Computed values

r2SCAN gives hexagonal La10Sn3Te3 (No. 189) an energy above hull of 23 meV/atom, a cohesive energy of 4.58 eV/atom, a states at Fermi level of 0.66 per eV per atom, an unenhanced Sommerfeld coefficient of 25.0 mJ/(mol K²), a density of 6.61 g/cm³ and a formation energy with spin-orbit coupling of -1.089 eV/atom.
r2SCAN predicts that orthorhombic Ca5Ga6O14 (No. 36) has a vibrational entropy (50 K) of 32 J/(mol K), a vibrational entropy (100 K) of 127 J/(mol K), a vibrational entropy (200 K) of 332 J/(mol K), a vibrational entropy (298 K) of 505 J/(mol K), a vibrational entropy (600 K) of 882 J/(mol K) and a vibrational entropy (1000 K) of 1185 J/(mol K).
r2SCAN+rVV10 gives monoclinic MnTeSe4 (No. 10) an energy above hull of 48 meV/atom, a cohesive energy of 3.10 eV/atom, a states at Fermi level of 0.26 per eV per atom, an unenhanced Sommerfeld coefficient of 3.66 mJ/(mol K²), a density of 5.74 g/cm³ and a formation energy with spin-orbit coupling of -0.295 eV/atom.
r2SCAN predicts that orthorhombic YRhIr2B2 (No. 65) has an energy above hull of 18 meV/atom, a cohesive energy of 6.80 eV/atom, a states at Fermi level of 0.32 per eV per atom, an unenhanced Sommerfeld coefficient of 4.56 mJ/(mol K²), a density of 12.47 g/cm³ and a formation energy with spin-orbit coupling of -0.757 eV/atom.
first-order quasi-harmonic phonons in HSE06 (with r2SCAN's k-mesh correction) gives monoclinic gallium sesquioxide (Ga2O3) a mean linear thermal expansion at 300 K by HSE06 of 5.2 10⁻⁶/K, a mean linear thermal expansion from 300 to 1000 K by HSE06 of 6.7 10⁻⁶/K, a mean Grüneisen parameter at 300 K by HSE06 of 0.96, a thermal pressure coefficient at 300 K by HSE06 of 2.76 MPa/K, a Reuss bulk modulus at 300 K by HSE06 of 175.7 GPa and a heat capacity at constant pressure at 300 K by HSE06 of 92.0 J/(mol K). Measurements on it find a linear thermal expansion coefficient of 3.65 10⁻⁶/K (295 K, powder X-ray diffraction), a bulk modulus of 185 GPa (β, single crystal) and a heat capacity of 91.8 J/(mol K) (298 K).
r2SCAN gives SrPtSi2 (Cmcm) an energy above hull of 13 meV/atom, a cohesive energy of 5.03 eV/atom, a states at Fermi level of 0.40 per eV per atom, an unenhanced Sommerfeld coefficient of 3.72 mJ/(mol K²), a density of 7.03 g/cm³ and a formation energy with spin-orbit coupling of -0.824 eV/atom.
PBEsol+DMFT predicts that orthorhombic Ti2IrSi5 (No. 21) has an electronic heat capacity coefficient γ of 12.408 mJ/(mol K²).
r2SCAN+rVV10 predicts that rhombohedral La3ZnN (No. 167) has an energy above hull of 0.0 meV/atom, a cohesive energy of 4.65 eV/atom, a states at Fermi level of 0.27 per eV per atom, an unenhanced Sommerfeld coefficient of 3.20 mJ/(mol K²) and a density of 6.46 g/cm³.